2H-SiC was studied in DD-r²SCANH, where its calculated band gap equals 3.5 eV. When it is measured, the band gap is 3.2 eV (2H).

Within r²SCAN+U, Zn3MnO4 in I-42m is found to have a calculated band gap of 0.7 eV.

Within hybrid DFT (HSE06), Cs2HgO2 in I4/mmm is found to have a calculated band gap of 3.4 eV.

Li2PdO3 in C2/m was studied in hybrid DFT (HSE06), where its calculated band gap equals 3.2 eV. Experiment gives Li2PdO3 (C2/m) a band gap of 2.29 eV (UV-vis diffuse reflectance).

Within HISS, ZrTi2SiO8 in Cmmm is found to have a calculated band gap of 4.3 eV.

RbPd(SO4)2 in P-1 was studied in hybrid DFT (HSE06), where its calculated band gap equals 1.2 eV.

AgNbF6 in P42/mcm was studied in hybrid DFT (HSE06), where its calculated band gap equals 4.7 eV.

Within DFT (r2SCAN), Ni5AuZn4 in P4/mmm is found to have a calculated band gap of 0.0 eV.

Within DFT-LDA, ScPtCuTl in F-43m is found to have a calculated band gap of 0.0 eV.

Tl4Nb2S11 in P-1 was studied in revPBE+D3 (remark: D3 may have made this false; it relaxed far from the starting structure), where its calculated band gap equals 1.3 eV.

Within r²SCAN+rVV10, Sr3GaSb3 in P2_1/c is found to have a calculated band gap of 0.6 eV.

dreyerite (BiVO4) was studied in hybrid DFT (HSE06), where its calculated band gap equals 3.7 eV.

USeBr in P-1 was studied in r²SCAN+rVV10, where its calculated band gap equals 0.7 eV.

Within r²SCAN+rVV10, Cu2CdSiTe2Se2 in Fmm2 is found to have a calculated band gap of 0.6 eV.

Within hybrid DFT (HSE06), Ga3AsS3 in Pmn2_1 is found to have a calculated band gap of 2.0 eV.

Within hybrid DFT (HSE06), AcOBr(100) surface in P4/nmm (10.7 Å film) is found to have a calculated band gap of 4.8 eV.

Within r²SCAN+rVV10, CsNaPbCl6 in P312 is found to have a calculated band gap of 2.2 eV.

Within r²SCAN+rVV10, Sr2CuO2IBr in I4mm is found to have a calculated band gap of 0.6 eV.

Within hybrid DFT (HSE06), BaCuInS3 in Cmcm is found to have a calculated band gap of 1.4 eV.

Within hybrid DFT (HSE06), AgIn3N2Se2 in P-4m2 is found to have a calculated band gap of 0.0 eV.

Within hybrid DFT (HSE06), RbAg7Br12 in Im-3 is found to have a calculated band gap of 0.0 eV.

Ge3Te2O12 in P-6 was studied in hybrid DFT (HSE06), where its calculated band gap equals 3.6 eV.

Within DFT (r2SCAN), Sc2Mg2Hf in I4/mmm is found to have a calculated band gap of 0.0 eV.

Within LAK, ZnTe (on the r2SCAN+rVV10 structure) is found to have a calculated band gap of 2.1 eV. When it is measured, the band gap is 2.3 eV (300 K).